Calculations on cubic perovskite CsHgF3 (Pm-3m) (at 5 GPa) with PBEsol (remark: without LO-TO splitting) yield a top zone-centre optical mode of 427 cm^-1.

With PET-OMAD-S (machine-learned potential), we obtain for chalcopyrite zinc germanium arsenide (remark: without LO-TO splitting) a top zone-centre optical mode of 266 cm^-1. Measurements on ZnGeAs2 (I-42d) find a highest zone-centre phonon of 276 cm⁻¹ (room-temperature micro-Raman).

Calculations on BiBO (BiB3O6) (Pca21, #29) with r2SCAN (remark: without LO-TO splitting) yield a top zone-centre optical mode of 1328 cm^-1. Experimentally, BiB3O6 (C2) has a highest zone-centre phonon of 1484 cm⁻¹ (single crystal, 300 K, polarized infrared reflectivity).

With PBEsol, we obtain for Ga3P2N (I-4m2, #119) (remark: without LO-TO splitting) a top zone-centre optical mode of 475 cm^-1.

With r2SCAN+rVV10, we obtain for RaHfSeS2 (Ima2) (remark: without LO-TO splitting) a top zone-centre optical mode of 410 cm^-1.

With r2SCAN, we obtain for AlB2-type zirconium diboride (-0.8% biaxial strain in the (11-20) plane) (remark: without LO-TO splitting) a top zone-centre optical mode of 799 cm^-1.

Calculations on rutile SnO2 (P42/mnm) with PET-OMat-S+D3(BJ) (machine-learned potential) (remark: without LO-TO splitting) yield a top zone-centre optical mode of 723 cm^-1. When it is measured, the highest zone-centre phonon is 779.2 cm⁻¹ (rutile, powder, Raman).

With BLYP, we obtain for IrAu (Pm-3m) (remark: without LO-TO splitting) a top zone-centre optical mode of 147 cm^-1.

With r2SCAN+rVV10, we obtain for NaSnP (R3m, #160) (remark: without LO-TO splitting) a top zone-centre optical mode of 314 cm^-1.

With r2SCAN, we obtain for B1 scandium arsenide (remark: without LO-TO splitting) a top zone-centre optical mode of 232 cm^-1.

With PET-OMat-S (machine-learned potential), we obtain for TiWRuNi (F-43m, #216) (remark: without LO-TO splitting) a top zone-centre optical mode of 213 cm^-1.

Calculations on NaSrP (P4/nmm) with r2SCAN (remark: without LO-TO splitting) yield a top zone-centre optical mode of 234 cm^-1.

Calculations on PbGe (F-43m, #216) (on the lattice of SnGe) with PBE (remark: without LO-TO splitting) yield a top zone-centre optical mode of 198 cm^-1.

Calculations on CoCuAl2 (Fm-3m, #225) with EAM (force field) (remark: without LO-TO splitting) yield a top zone-centre optical mode of 274 cm^-1.

Calculations on cubic BAs (F-43m) with PBEsol (remark: without LO-TO splitting) yield a top zone-centre optical mode of 691 cm^-1. In the lab, it shows a highest zone-centre phonon of 698 cm⁻¹ (zinc blende, single crystal, 294 K, Raman spectroscopy).

Calculations on zinc germanium nitride (ZnGeN2) (R3m, #160) with LDA (remark: without LO-TO splitting) yield a top zone-centre optical mode of 783 cm^-1. Experimentally, ZnGeN2 (Pna21) has a highest zone-centre phonon of 785.9 cm⁻¹ (single crystal, polarized micro-Raman).

With MACE-MPA-0 (machine-learned potential), we obtain for B2 AuZn (Pm-3m) (+0.5% uniaxial strain along [111]) (remark: without LO-TO splitting) a top zone-centre optical mode of 126 cm^-1.

With PBEsol, we obtain for chalcopyrite cadmium tin arsenide (remark: without LO-TO splitting) a top zone-centre optical mode of 223 cm^-1.

Calculations on alpha-Ti (P63/mmc) (+1.6% biaxial strain in the (0001) plane) with PET-MAD-S 1.6 (machine-learned potential) (remark: without LO-TO splitting) yield a top zone-centre optical mode of 196 cm^-1.

With PBEsol, we obtain for hexagonal close-packed rhenium (remark: without LO-TO splitting) a top zone-centre optical mode of 115 cm^-1.

Calculations on TaWMoP3 (P-6, #174) with PET-OMAD-S (machine-learned potential) (remark: without LO-TO splitting) yield a top zone-centre optical mode of 403 cm^-1.

With PBEsol, we obtain for strontiofluorite (strontium fluoride) (at 6 GPa) (remark: without LO-TO splitting) a top zone-centre optical mode of 317 cm^-1. As measured, SrF2 (fluorite, Fm-3m) at ambient pressure has a highest zone-centre phonon of 383 cm⁻¹ (300 K).

Calculations on TiRu2Ta (P4/mmm, #123) with PBEsol (remark: without LO-TO splitting) yield a top zone-centre optical mode of 249 cm^-1.

Calculations on TiTaGe2 (P4/mmm, #123) with r2SCAN (remark: without LO-TO splitting) yield a top zone-centre optical mode of 283 cm^-1.

With PBEsol, we obtain for gallium(III) phosphide (GaP) (remark: without LO-TO splitting) a top zone-centre optical mode of 357 cm^-1. Measurements on it find a highest zone-centre phonon of 364.2 cm⁻¹ (far-infrared ellipsometry).

Calculations on SnSi3 (R3m, #160) with PBEsol (remark: without LO-TO splitting) yield a top zone-centre optical mode of 464 cm^-1.

Calculations on AuAgIn8 (C222, #21) with MACE-MPA-0 (machine-learned potential) (remark: without LO-TO splitting) yield a top zone-centre optical mode of 132 cm^-1.

Calculations on trisodium vanadate (Na3VO4) (P21, #4) with r2SCAN (remark: without LO-TO splitting) yield a top zone-centre optical mode of 881 cm^-1.

Calculations on potassium chloride (KCl) (at 2 GPa) with PET-OMAD-S (machine-learned potential) (remark: without LO-TO splitting) yield a top zone-centre optical mode of 167 cm^-1. In experiments on KCl (Fm-3m) at ambient pressure, the highest zone-centre phonon is 145.4 cm⁻¹.

With GFN1-xTB (tight binding), we obtain for alpha-tin (Fd-3m, #227) (at 4 GPa) (remark: without LO-TO splitting) a top zone-centre optical mode of 229 cm^-1. Measurements on Sn (alpha (diamond cubic), Fd-3m) find a highest zone-centre phonon of 196.7 cm⁻¹ (film, 300 K, Raman mapping).

With PBE, we obtain for delafossite copper indium oxide (remark: without LO-TO splitting) a top zone-centre optical mode of 626 cm^-1. Experimentally, CuInO2 (R-3m) has a highest zone-centre phonon of 678 cm⁻¹ (3-layer polytype, powder, Raman).

With PET-OMAD-S (machine-learned potential), we obtain for zuktamrurite (iron diphosphide) (remark: without LO-TO splitting) a top zone-centre optical mode of 501 cm^-1.